Computed values

With DFT (r2SCAN), we obtain for ScMo2O6 [P42/mnm] a largest atomic moment of 0.85 μB, a magnetisation of 0.34 T, a size of the spin polarisation at Fermi level of 100 % and a lead of parallel spins over the best other order of 34 meV per magnetic atom.
Calculations on Mo5Ge3(110) on Bi(01-15), lattice match 3 with r2SCAN+rVV10 yield a work of separation of 1.86 J/m², a shortest distance across of 2.75 Å and a contact potential of 0.548 eV.
With DFT (r2SCAN), we obtain for Na2Li5Sn4 [R-3m] a bulk modulus of 25 GPa.
With r2SCAN+U, we obtain for SrLaMnFeO6 [Pmma] an electron density of states mass of 1.9 m_e, an effective density of conduction states at 300 K of 6.7e+19 per cm³, a distance to the next conduction band of its spin of 0.16 eV, a hole mass of 1.2 m_e, a hole density of states mass of 2.0 m_e and an effective density of valence states at 300 K of 7.2e+19 per cm³.
With r2SCAN+rVV10 with HSE06 band edges, we obtain for a Ga interstitial in chalcopyrite silver selenogallate (remark: further charges may be stable) a unpaired electrons (charge +3) of 0.00, a unpaired electrons (charge +2) of 1 and a unpaired electrons (charge +1) of 0.00.
With r2SCAN+rVV10 shifted to the HSE06 gap, we obtain for ZrICl2 [Cmcm] an electronic permittivity of 12.6, a birefringence at long wavelengths of 3.502, a birefringence at 589 nm of 1.977, an onset of direct absorption at 1 per μm of 1.03 eV and a theoretical onset above band gap of 0.15 eV.
With HSE06+D3(BJ), we obtain for Pd3TaTeSe7 [Pm] (+2.4% uniaxial strain along [001]) a volume of 20.5 Å³ per atom.
Calculations on In3GaN4 [Cm] with DFT (r2SCAN) yield a Frohlich mass (hole) of 1.2 m_e and a Frohlich mass (electron) of 0.056 m_e.
Calculations on an interstitial H atom in Cd3TeS2 [Fdd2] with DD-RSH-CAM yield a transition level above valence band (+1/-1) of 1.88 eV and a transition level below conduction band (+1/-1) of 0.21 eV.
With DFT (r2SCAN), we obtain for Au2Sb3 [R-3m] a states at the Fermi level of 0.47 per eV per atom.
With DFT (r2SCAN), we obtain for CaDy3Mn4B16 [Pm] a shear modulus of 194 GPa and a Young's modulus of 433 GPa.
With hybrid DFT (HSE06), we obtain for substitutional C on the N site in Zn2GeSiN4 [I-4] a transition level above valence band (0/-1) of 1.66 eV and a transition level below conduction band (0/-1) of 2.34 eV.
Calculations on NiB(010) on AlGa3N4(010) [wurtzite (11-20)] with r2SCAN+rVV10 yield a shortest distance across of 1.99 Å and an interface dipole of 0.436 eV.
With HSE06 with spin–orbit coupling, we obtain for the GaAs/In0.3125Al0.125Ga0.5625As heterojunction, (001) orientation, at the in-plane lattice constant of GaAs an electron barrier from the first layer into the second of -0.144 eV, a hole barrier from the first layer into the second of -0.0694 eV, a theoretical first layer's gap of 1.30 eV and a theoretical second layer's gap of 1.09 eV.
Calculations on TiCo3B2 [P6/mmm] with HSE12s (remark: doubtful: the cell isn't fully relaxed) yield a lowest optical phonon at the zone centre (negative if imaginary) of 138.0 cm⁻¹.
Calculations on C9H7FO2S [P-1] with r2SCAN+rVV10 yield a bulk over shear modulus of 2.67, a longitudinal sound speed of 3.53 km/s, a transverse sound speed of 1.77 km/s, a mean sound speed of 1.98 km/s, a Debye temperature of 272 K and a minimum lattice thermal conductivity of 0.84 W/(m K).
Calculations on SbTe [Imm2] with r2SCAN+rVV10 yield a cohesive energy of 2.69 eV/atom, a states at Fermi level of 0.04 per eV per atom and a density of 6.15 g/cm³.
With DFT (r2SCAN), we obtain for Na3CeCr2Se6 [C2/m] an electrons per atom (filled shells, Ce 5d) of 1.8, an electrons per atom (filled shells, Cr 3d) of 4.6, a band centre from the Fermi level (filled shells, Cr 3d) of -2.98 eV and an electrons per atom (filled shells, Se 4p) of 4.8.
With vdW-DF-cx, we obtain for Ce3Pd3Bi4 [I-43d] a lattice constant a of 9.913 Å. Experimentally, Ce3Pd3Bi4 (I-43d) has a = 10.052 Å (X-ray diffraction).
Calculations on interfacial Sc_Ti in Ti5Si3(10-11)/Si(001) (sheet concentration of 1.69×10¹⁴ atoms/cm²) with hybrid DFT (HSE06) (remark: an idealized interface; the same calculation in r2SCAN failed its lab check) yield an electron barrier of 0.16 eV and a hole barrier of 0.99 eV.
Calculations on strontium monoselenide [R3m] (in the SrS lattice) with rSCAN yield a theoretical smallest direct gap of 3.089 eV. Measurements on unstrained SrSe (phase not stated) find a smallest direct gap of 4.47 eV (2 K, at X).
Calculations on Hf3TiAs4 [P3m1] with DFT (r2SCAN) yield an electrons per atom (filled shells, Hf 5d) of 3.1, an electrons per atom (filled shells, Ti 3d) of 2.9, a band centre from the Fermi level (filled shells, Ti 3d) of -2.47 eV, an electrons per atom (filled shells, As 4s) of 1.5, a band centre from the Fermi level (filled shells, As 4s) of -12.04 eV and an electrons per atom (filled shells, As 4p) of 3.8.
Calculations on ZnAlAsS [R3m] with DFT (r2SCAN) yield a volume of 21.3 Å³ per atom.
With DFT (r2SCAN), we obtain for Ni5Cu5Zn2 [C2/m] a resistivity times mean free path along worst axis of 14.9 ×10⁻¹⁶ Ω m².
With DFT (r2SCAN), we obtain for ErBe13 [Fm-3c] a permittivity at 633 nm (ε1) of 4.0 and a permittivity at 633 nm (ε2) of 17.
With r2SCAN+U shifted to the HSE06 gap, we obtain for FrNiVF6 [Imma] a refractive index at long wavelengths of 1.55, an electronic permittivity of 2.39, a refractive index at 589 nm of 1.56, a birefringence at long wavelengths of 0.030, a birefringence at 589 nm of 0.031 and a Abbe number of 67.
With DFT (PBEsol), we obtain for CsSnBiI4Br2 [Cc] a density of 4.437 g/cm³, a mean distance to the nearest neighbour of 3.023 Å, a lattice constant a of 8.072 Å, a lattice constant b of 12.94 Å, a lattice constant c of 16.18 Å and a β of the conventional cell of 92.35 °.
Calculations on Bi4Se3O4 [Amm2] ((010) in-plane biaxial strain of -1.2%) with DFT (r2SCAN) yield a lowest optical phonon at the zone centre (negative if imaginary) of 16.69 cm⁻¹.
Calculations on Sc6As2PSe3 [C2/m] ([100] axis strained uniaxially by -1.2%) with HSE03 yield a theoretical band gap of 0.00 eV.
With DFT (r2SCAN), we obtain for the (11-20) surface of La2Pd17 [R-3m] (another cut) a surface energy of 1.50 J/m².
Calculations on MoNi2Si3 [Pmc21] with DFT (r2SCAN) yield a formation energy of -0.45 eV per atom.
Calculations on Pb3Se2Br2 [C2/m] with r2SCAN shifted to the HSE06 gap with spin–orbit coupling yield a refractive index at 589 nm (at 21° from c) of 3.24, a refractive index at 589 nm (at 13° from a) of 4.08 and a refractive index at 589 nm (along b) of 4.22.